Q: What does AM05 give for LaAlP₂O₆ in No. 166?
A: The calculated band gap is 2.70 eV.

Q: What does HSE06 give for PbTe in No. 139?
A: The calculated band gap is 0.43 eV.
Experimentally, PbTe (rock salt, Fm-3m) has a band gap of 0.19 eV (4 K, earlier experiment).

Q: What does HSE06 give for MgNi₂TeO₆ in No. 14?
A: The calculated band gap is 4.04 eV.

Q: What does HSE06 give for C₁₀H₁₆N₄Se₃ in No. 4?
A: The calculated band gap is 3.09 eV.

Task: estimate the HSE06 result for a random mixed crystal of Mo₀.₈₈₁Cr₀.₁₁₉Si₂ in No. 180.
Answer: calculated band gap 0.68 eV

Q: What does HSE06 give for RuBiSe in No. 14?
A: The calculated band gap is 0.94 eV.

Q: What does LDA (VWN) give for CdI2-type PdTe₂?
A: The calculated band gap is 0.00 eV.
Measurements on PdTe2 (P-3m1) find a band gap of 0 eV (a metal, no gap).

Q: What does HSE06 give for CaTiO₃ in No. 148?
A: The calculated band gap is 5.43 eV.
In experiments on CaTiO3 (Pnma), the band gap is 3.49 eV.

Task: estimate the HSE06 result for GaAl2P3 in Cc.
Answer: calculated band gap 2.30 eV

Task: estimate the HSE06 result for NbZrW in Imma.
Answer: calculated band gap 0.00 eV

Q: What does DD-RSH-CAM give for SrGeF₆ in No. 225?
A: The calculated band gap is 14.21 eV.

Q: What does G0W0 with spin-orbit coupling give for LuI₃ in No. 167?
A: The calculated band gap is 4.24 eV.
Experimentally, LuI3 (R-3) has a band gap of 4.2 eV.